Calculated properties

## PbNbO3 (space group Pm-3m)
DFT (r2SCAN) results
reflectance at 589 nm: 33.47 %
index of refraction at 589 nm: 0.459
optical extinction coefficient at a wavelength of 589 nm: 0.793
index of refraction at 193 nm: 2.044
optical extinction coefficient at a wavelength of 193 nm: 1.440

## orthorhombic MnErO₃
hybrid DFT (HSE06) results
mean atomic volume: 11.1 Å³ per atom
experiment: MnErO3 (P63cm): volume = 12.32 Å³/atom (293 K, diffraction)

## AlGa₇Sb₈ (space group F-43m, cubic)
r²SCAN+rVV10 results
B0: 56 GPa

## NbZnSr₂O₆ (space group P2₁/c, monoclinic)
DFT (r2SCAN) results
Sr 4d partial density of states at the Fermi level per eV per Sr atom: 0.016
Zn 3d partial density of states at the Fermi level per eV per Zn atom: 0.24
Nb 4d partial density of states at the Fermi level per eV per Nb atom: 0.031
O 2p partial density of states at the Fermi level per eV per O atom: 0.43

## AgAu₉Mg₂ (space group P4/mmm, tetragonal), neutral silver vacancy (VAg), 48-atom cell
DFT (r2SCAN) results
mean outward relaxation of the nearest neighbours around the defect: -0.056 angstrom
max. displacement of host atoms: 0.068 angstrom

## VTiAs (space group P4/nmm, tetragonal)
DFT-LDA results
mean atomic volume: 15.0 Å³ per atom

## W₃Fe₅Ca₈O₂₄ (space group P-1, triclinic)
r²SCAN+U results
distance between the nearest tungsten and oxygen atoms: 1.91 angstrom
distance between the nearest iron and oxygen atoms: 1.94 angstrom
distance between the nearest calcium and oxygen atoms: 2.27 angstrom

## GeS₂ (space group P4₂/nmc, tetragonal), tantalum incorporated on the germanium sublattice (TaGe), 1 in 8
HSE06+D3(BJ) results
calculated energy gap between occupied and unoccupied states: 0.000 eV

## Tc₂SrO₈ (space group R-3, rhombohedral)
DFT (r2SCAN) results
E above hull: 0.0 meV per atom
cohesive energy of the solid: 5.33 eV/atom
mass density: 3.81 g/cm³

## AlLiK₂H₆ (space group R-3m, rhombohedral), aluminum interstitial (Alᵢ)
DD-RSH-CAM results
E(+/0) - E_VBM: 3.84 eV
donor ionization energy (+/0): 1.32 eV
acceptor ionization energy (0/−): 4.04 eV
E_CBM - E(0/−): 1.12 eV

## SnTi₁₂Sb₃ (space group Pmmm, orthorhombic)
DFT (r2SCAN) results
total spin mag. moment incl. SO coupling: 10.92 μB per formula unit

## lanthanum-hafnium-oxygen glass (18.2 at.% La, 18.2 at.% Hf and 63.6 at.% O), cerium incorporated on the hafnium site (CeHf)
hybrid DFT (HSE06) results
remark: this method missed its lab check; a learned potential made the glass; only 2 of 6 sites gave a value
std. dev. over sites, vertical level vs. VBM, 0 → +1: 0.11 eV

## beta-LaS₂, holes
r²SCAN with spin–orbit coupling results
remark: The undoped crystal's own electrons and holes change the coefficient by 10 μV/K or more up to 10¹⁸ per cm³ at 900 K, and the second set's often at heavier doping and lower temperature too. Those values hang on the gap, and on giving electrons and holes the same relaxation time. r2SCAN usually makes a gap too narrow. HSE06 gives these bands a gap of 1.30 eV
largest ratio of power factor to scattering time at 300 K: 14 ×10¹⁰ W/(m K² s)
largest ratio of power factor to scattering time at 600 K: 30 ×10¹⁰ W/(m K² s)
largest ratio of power factor to scattering time at 900 K: 41 ×10¹⁰ W/(m K² s)

## VAl (space group Fd-3m)
DFT (r2SCAN) results
calculated Eg: 0.00 eV

## FeCu₂F₆ (space group P2₁/c, monoclinic), at 300 K
r²SCAN+U results
lattice contribution to the thermal conductivity: 3.2 W m-1 K-1
isotopically pure lattice thermal conductivity: 3.2 W m-1 K-1
lattice thermal conductivity at a crystallite size of 100 nm: 2.7 W m-1 K-1
lattice component of thermal diffusivity: 1.1 mm²/s
CV per unit volume: 2.93 MJ/(m³ K)
heat-capacity-weighted anharmonic phonon linewidth as a percentage of frequency: 3.9

## NaBN2H6 (space group P21/c)
DFT (r2SCAN) results
splitting of the top two valence bands: 0.00 eV